At the DFT-r2SCAN level, Li2Ge2Br3Cl3 [R3] shows a cell volume per atom of 27.5 Å³/atom. According to DFT-r2SCAN, NaPt6Zn5 [I4/mmm] has a cell volume per atom of 14.5 Å³/atom. At the DFT-r2SCAN level, ordered Zr0.2Ti0.8C [No. 166] shows a cell volume per atom of 10.7 Å³/atom. According to r²SCAN+rVV10, sodium phosphorodithioate [No. 5] has a cell volume per atom of 18.2 Å³/atom. As measured, Na3PO2S2 (Pbca) has a volume of 18.17 Å³/atom (diffraction). At the DFT (LDA) level, tetradymite (Bi2Te2S) [No. 166] shows a cell volume per atom of 30.2 Å³/atom. In the lab, Bi2Te2S (R-3m) shows a volume of 32.48 Å³/atom (diffraction). At the DFT-r2SCAN level, AgSnSbSe3 [No. 31] shows a cell volume per atom of 30.1 Å³/atom. At the r²SCAN+rVV10 level, strontium nitride iodide [No. 164] shows a cell volume per atom of 26.5 Å³/atom. When Sr2NI (R-3m) is measured, the volume is 26.69 Å³/atom (150 K, diffraction). At the DFT-r2SCAN level, ordered Hf0.5Zr0.5Zn [No. 225] shows a cell volume per atom of 18.0 Å³/atom.